Simulation summary

We ran DFT-r2SCAN on palladium(II) fluoride (Immm, No. 71) and found that its max. atomic moment is 1.27 μ_B, its magnetic polarization J is 0.00 T and its energy of the lowest non-ferromagnetic order relative to the ferromagnetic state is -121 meV per magnetic atom.

When ZnMgO2 (R3m, No. 160) (under uniaxial strain of +2.25% in the [11-20] direction) is calculated with HSE06@PBE, the computed direct gap Eg,dir is 3.394 eV. In the lab, ZnMgO2 (alloy, P63mc) shows a band gap of 4.5 eV (film).

We ran DFT-PBEsol on TaLiO2 (R3m, No. 160) and found that its ρ is 9.59 g/cm3.

We ran DFT-r2SCAN on Zn7Ru4Y3 (Immm, No. 71) and found that its spin polarization of the current (negative for minority spin) is 0.0 %, its minimum plasma energy ħω_p over all directions is 2.45 eV, its ħω_p (largest principal component) is 3.32 eV, its ρλ product is 22.1 10⁻¹⁶ Ω m², its resistivity times electron mean free path along the axis where the product is smallest is 16.8 10⁻¹⁶ Ω m² and its resistivity–mean free path product along the least favorable axis is 32.4 10⁻¹⁶ Ω m².

We ran r²SCAN+rVV10 on the (100) Sn3NiBa surface (I4mm, No. 107) (spin polarisation off) and found that its work function is 3.68 eV.

We ran GFN1-xTB (tight binding) on Ga3P2As (P3m1, No. 156) and found that its atomic volume is 23.0 Å³/atom.

When Ba2FeTaO6 (Cmmm) is calculated with r²SCAN+U, the ρ is 7.49 g/cm3 and the energy relative to the most stable decomposition products is 10 meV/atom.

When Be3AuSc3Si2 (Cmcm, No. 63) is calculated with DFT-r2SCAN, the ρ is 5.00 g/cm3, the energy relative to the most stable decomposition products is 56 meV/atom, the cohesive energy is 4.60 eV/atom and the electronic DOS g(EF) is 0.41 per eV per atom.